Q: What does PET-MAD-S 1.6 (machine-learned potential) give for Cu₃Ni₃Sn₂ (Pm, #6) (biaxially strained by +2.4% in the (010) plane, cell otherwise fixed)?
A: The strain energy is 13.80 meV per atom and the mean in-plane stress (negative in compression) is 6.576 GPa.

Q: What does r²SCAN+U shifted to the HSE06 gap give for CaMgNiF₆ (P3̄1c, #163)?
A: The direct absorption onset at α = 1 μm⁻¹ is 6.74 eV, the computed onset–gap separation (E_onset − E_gap) is 0.09 eV, the direct absorption onset at α = 10 μm⁻¹ is 8.35 eV, the α_dir(589 nm) is 0.00 per μm and the η_max of an ideal 0.5 μm thick solar cell (direct transitions only) is 0.0 %.

Task: estimate the r2SCAN result for NbO₂ (P2₁/c, #14).
Answer: mean onsite force constant of the niobium atoms 396 N/m and mean onsite force constant of the oxygen atoms 203 N/m

Task: estimate the r2SCAN result for a MnPtSb(110) slab (F4̄3m, #216) (outermost layer MnPtSb, subsurface MnPtSb).
Answer: surface energy per unit area 1.1 J/m2

Task: estimate the r²SCAN+rVV10 result for a small electron polaron in L-SbOF.
Answer: trapping energy E_trap 0.73 eV, Ec − Et 2.92 eV, structural distortion energy ΔE_dist 2.19 eV and barrier height for site-to-site hopping 0.48 eV

Q: What does r2SCAN give for Sr₂Ru₂P₂N (C2/m, #12)?
A: The plasma frequency is 3.13 eV, the Fermi velocity vF (rms) is 4.02 ×10⁵ m/s, the ρλ is 21.6 ×10⁻¹⁶ Ω m², the smallest intraband plasma frequency is 1.84 eV, the highest plasma frequency ωp in any direction is 3.66 eV and the resistivity × MFP along the best axis is 15.7 ×10⁻¹⁶ Ω m².

Task: estimate the HSE06 result for a neutral W_Ta center (14-fold site) in Ta₂NbW₄ (Cm, #8) (pure-element reservoirs, 28-atom supercell) (remark: doubtful: it includes the strain energy of another functional's geometry).
Answer: defect formation energy -0.1 eV

Q: What does r²SCAN+rVV10 with HSE06 band edges give for S on O's site in C4H2Cl2N4O2 (C2/c) (site 8f at 0.02 0.16 0.08, in equilibrium with the phases into which the crystal would decompose) (remark: further charges may be stable)?
A: The midgap formation energy is -0.02 eV.

Q: What does r²SCAN shifted to the HSE06 gap give for skutterudite Sn3Ir2Se3 (R-3)?
A: The long-wavelength refractive index is 3.63, the electronic dielectric constant is 13.2, the index of refraction at 589 nm is 4.38, the long-wavelength birefringence is 0.009, the Δn at 589 nm is 0.017 and the direct absorption onset at α = 1 μm⁻¹ is 1.22 eV.

Q: What does r2SCAN give for CaLaNi₄Si₂ (P6̄m2, #187)?
A: The reflectivity (450 nm) is 43 %, the reflectivity (550 nm) is 48 %, the reflectivity (633 nm) is 50 % and the reflectivity (650 nm) is 52 %.

Task: estimate the r2SCAN result for MgZrN2 (Pnma).
Answer: density of states effective mass for electrons 1.1 m_0, effective DOS Nc (T = 300 K) 3e+19 cm^-3, energy offset of the second conduction band from the first 0.21 eV, hole mass 0.49 m_0, density of states effective mass of holes 0.71 m_0 and NV (300 K) 1.5e+19 cm^-3

Task: estimate the HSE06+D3 result for V₂Se₅ (Pmmn, #59).
Answer: atomic volume 29 Å3/atom

Task: estimate the vdW-DF3-opt2 result for orthorhombic Sb₂Se₃ (Pnma, #62).
Answer: E_f -0.3 eV per atom
In the lab, it shows a formation enthalpy of -128 kJ/mol (at 298.15 K, by direct synthesis calorimetry).

Q: What does r2SCAN give for Ti₅Al₂Sn (I4/mmm, #139)?
A: The E_f is -0.4 eV per atom.

Q: What does r²SCAN+rVV10 give for Sc₃Se₅ (C2/m, #12)?
A: The E_f is -1.8 eV per atom.

Task: estimate the r2SCAN result for Ho₂ZrS₅ (Pnma, #62).
Answer: electronic dielectric constant 8.28, ionic contribution to the dielectric constant 10.1, index of refraction (n) 2.88, n_max − n_min 0.070, normal-incidence reflectance below the band gap 0.234 and electronic contribution to the polarizability 27.2 Å³ per formula unit